DFT results

Formula & Space group & Case & Theory & Remark & Result & experiment \\
\hline
a-Si-B-O-N (cation ratio Si:B = 76:24, N/(N+O) = 0.76) & - & - & r2SCAN+rVV10 & a learned potential made the glass & vibrational entropy at 300 K 1.202 k_B per atom; zero-point energy 117 meV/atom & - \\
Al$_2$NiY$_6$ & P$\bar{6}$2m, #189 & - & DFT-r2SCAN & - & energy above hull 31 meV/atom; cohesive energy 4.36 eV/atom; states at Fermi level 0.72 per eV per atom; unenhanced Sommerfeld coefficient 15.21 mJ/(mol K²); density 4.48 g/cm³ & - \\
Cu$_3$NiSr$_2$Ge$_4$ & P$\bar{4}$m2, #115 & - & DFT-r2SCAN & - & energy above hull 52 meV/atom; cohesive energy 3.93 eV/atom; states at Fermi level 0.44 per eV per atom; unenhanced Sommerfeld coefficient 10.3 mJ/(mol K²); density 6.54 g/cm³ & - \\
ReTm$_6$O$_{12}$ & R$\bar{3}$, #148 & - & DFT-r2SCAN & - & vibrational entropy (50 K) 36 J/(mol K); vibrational entropy (100 K) 118 J/(mol K); vibrational entropy (200 K) 281 J/(mol K); vibrational entropy (298 K) 418 J/(mol K); vibrational entropy (600 K) 707 J/(mol K); vibrational entropy (1000 K) 940 J/(mol K) & - \\
CuLaO$_3$ & Pbcm, #57 & - & DFT-r2SCAN & - & vibrational entropy (50 K) 6.5 J/(mol K); vibrational entropy (100 K) 26.5 J/(mol K); vibrational entropy (200 K) 68.5 J/(mol K); vibrational entropy (298 K) 104.5 J/(mol K); vibrational entropy (600 K) 181.0 J/(mol K); vibrational entropy (1000 K) 242.0 J/(mol K) & - \\
Co–Fe–Zr–B metallic glass (55 at.% Co, 21 at.% Fe, 14 at.% Zr and 10 at.% B) & - & - & DFT-r2SCAN & a learned potential made the glass & vibrational entropy at 300 K 3.45 k_B per atom; zero-point energy 40.6 meV/atom & - \\
Ni$_2$ZrHfSi$_4$ & P4mm, #99 & - & PBEsol+DMFT & - & electronic heat capacity coefficient γ 10.720 mJ/(mol K²) & - \\
Ga$_4$Mn & Im$\bar{3}$m, #229 & +1% (111) biaxial strain & PBEsol+DMFT & - & electronic heat capacity coefficient γ 19.765 mJ/(mol K²) & Ga4Mn (Im-3m): Sommerfeld coefficient = 9.15 mJ/(mol K²) (at low temperatures, by relaxation calorimetry, on several crystals glued together) \\